DFT results

Within r²SCAN, cubic CaTiF6 (calcium fluorotitanate) (Fm-3m, #225) is found to have a cell volume per atom of 17.6 Å^3/atom. When CaTiF6 (R-3m) is measured, the volume is 16.99 Å³/atom (diffraction).